Computed values

formula & symmetry & system & observed & theory & remark & result \\
\hline
SiS & #36 & electron carriers & - & r2SCAN + spin-orbit coupling & The undoped crystal's own electrons and holes change the coefficient by 10 μV/K or more up to 10¹⁹ per cm³ at 600 K and up to 10¹⁹ at 900 K, and the second set's often at heavier doping and lower temperature too. Those values hang on the gap, and on giving electrons and holes the same relaxation time. r2SCAN usually makes a gap too narrow. HSE06 gives these bands a gap of 0.83 eV & thermopower at 900 K for a doping level of 1e+18 cm⁻³ -87 μV K⁻¹; thermopower at 900 K for a doping level of 1e+19 cm⁻³ -200 μV K⁻¹; thermopower at 900 K for a doping level of 1e+20 cm⁻³ -188 μV K⁻¹ \\
Co-Ir-Ga compound Co3IrGa4 & #139 & - & - & DFT (r2SCAN) & - & formation energy -0.25 eV atom⁻¹ \\
barium bismuth sulfide Ba4Bi2S & #12 & (0 1 0) face, slab thickness = 9.6 Å & - & DFT-PBEsol & doubtful: the gap is so narrow that the bands may be crossed or inverted & computed energy gap 0.11 eV \\
Ga5P4Sb & R3m & at 6 GPa & - & HISS+SOC & - & computed energy gap 0.49 eV \\
ZrCuIn2 & P4/mmm & - & - & DFT-PBEsol & - & elastic Debye temperature θD 327.8 K \\
K2AtCl & #166 & - & - & r2SCAN+rVV10 & - & electron effective mass in the ab plane 0.36 m0; c-axis electron effective mass 0.33 m0 \\
AlAsO4 & #82 & - & - & DFT (r2SCAN) & - & lattice thermal conductivity along the most conductive direction at 300 K (BTE, r2SCAN) 8.22 W/(m·K) \\
cubic KZnF3(110)/tetragonal CuInS2(110) interface & - & - & - & r2SCAN+rVV10 & - & interface separation energy 0.908 J/m^2; shortest distance across the interface 2.21 Å; interface dipole potential step ΔV 0.108 eV \\
manganese tin telluride Mn4SnTe8 & #166 & - & - & r2SCAN+rVV10 & - & computed energy gap including spin-orbit interaction 0.00 eV \\
Ag8AuIn2 & C2/m & - & - & DFT (r2SCAN) & - & DOS at the Fermi level 0.26 per eV per atom \\
HfTiCN & #51 & - & - & DFT-PBEsol & - & wavenumber of the lowest-lying optical phonon at the Brillouin zone centre (negative if imaginary) 142.2 cm-1; electron-phonon coupling constant λ 0.869; electron mean free path at 300 K 3.273 nm \\
pyrochlore Dy2Ti2O7 & - & - & - & DFT (r2SCAN) & - & single-axis rms displacement u_rms (Dy, 298 K) 0.112 Å; single-axis rms displacement u_rms (Ti, 298 K) 0.102 Å; single-axis rms displacement u_rms (O, 298 K) 0.076 Å \\
lutetium silicide LuSi & #63 & - & - & hybrid DFT (HSE06) & - & wavenumber of the lowest-lying optical phonon at the Brillouin zone centre (negative if imaginary) 112.0 cm-1 \\
YRuGa2 & Pnma & - & - & DFT (r2SCAN) & - & density 7.39 g/cc; ΔE vs. competing phases 4 meV atom⁻¹; cohesive energy per atom 4.66 eV atom⁻¹; DOS at EF 0.34 per eV per atom \\
niobium rhodium indium antimonide Nb2Rh2InSb & #122 & - & - & r2SCAN + spin-orbit coupling & The undoped crystal's own electrons and holes change the coefficient by 10 μV/K or more up to 10¹⁸ per cm³ at 600 K and up to 10¹⁹ at 900 K, and the second set's often at heavier doping and lower temperature too. Those values hang on the gap, and on giving electrons and holes the same relaxation time. HSE06 gives these bands a gap of 0.82 eV & undoped electrical conductivity over relaxation time at 300 K 0.00023 ×10¹⁸ per Ω m s; undoped electrical conductivity over relaxation time at 600 K 0.059 ×10¹⁸ per Ω m s; undoped electrical conductivity over relaxation time at 900 K 0.49 ×10¹⁸ per Ω m s \\
interface of In0.25Al0.5625Ga0.1875N with GaN, (0001) orientation, at the in-plane lattice constant of GaN & - & - & - & HSE06 + spin-orbit coupling & - & computed bandgap of In0.25Al0.5625Ga0.1875N 3.202 eV; computed bandgap of GaN 3.223 eV \\
IrPd3As8 & R-3 & - & - & r2SCAN+SOC & doubtful: it includes the strain energy of another functional's geometry & formation energy -0.39 eV atom⁻¹ \\
La8PtAg2 & C2/m & - & - & DFT (r2SCAN) & - & total DOS at the Fermi energy calculated with SOC 0.82 per eV per atom \\
hafnium zirconium gold nitride Hf2ZrAuN & #123 & - & - & DFT (r2SCAN) & - & ε′(633 nm) 11; imaginary part of the dielectric constant at a wavelength of 633 nm 21 \\
Hf-Pd-Cu-Zn compound Hf3Pd2CuZn3 & #189 & - & - & DFT (r2SCAN) & - & mean atoms-in-molecules (AIM) charge on Hf 1.67 e; mean atoms-in-molecules (AIM) charge on Pd -1.70 e; mean atoms-in-molecules (AIM) charge on Cu -0.75 e; mean atoms-in-molecules (AIM) charge on Zn -0.29 e \\
MgMo2O2(PO4)2 & P-1 & at 300 K & - & r2SCAN+U & - & a-axis κph within one 100 nm crystallite 3.7 W/(m·K); b-axis κph within one 100 nm crystallite 6.5 W/(m·K); lattice thermal conductivity κL of an individual 100 nm crystallite along the c axis 4.1 W/(m·K) \\
Ca2Y2O5 & Cmcm & - & - & DFT (r2SCAN) & - & formation energy -3.52 eV atom⁻¹ \\
Sr3Fe2O4Cl2 & #139 & for T = 300 K & - & r2SCAN+U & - & cubic force at classical thermal amplitudes (% of harmonic) 17; 4ph percentage of the scattering rate of heat-carrying modes 9; percentage of κ_lat carried by phonon coherences 9 \\
fluorite-type PtAl2 & - & -2.4% [111] uniaxial strain & unstrained PtAl2 (Fm-3m): volume 17.20 Å³/atom (diffraction) & rVV10+SOC & - & cell volume per atom 17.6 Å^3/atom \\